Computed values

Within r²SCAN, Hf15SnO32 [P1] is found to have an average volume per atom of 11.6 Å³/atom.
double perovskite Cs2NaBiCl6 was studied in r²SCAN+D4, where its average volume per atom equals 31.8 Å³/atom. In the lab, it shows a volume of 31.87 Å³/atom (298 K, diffraction).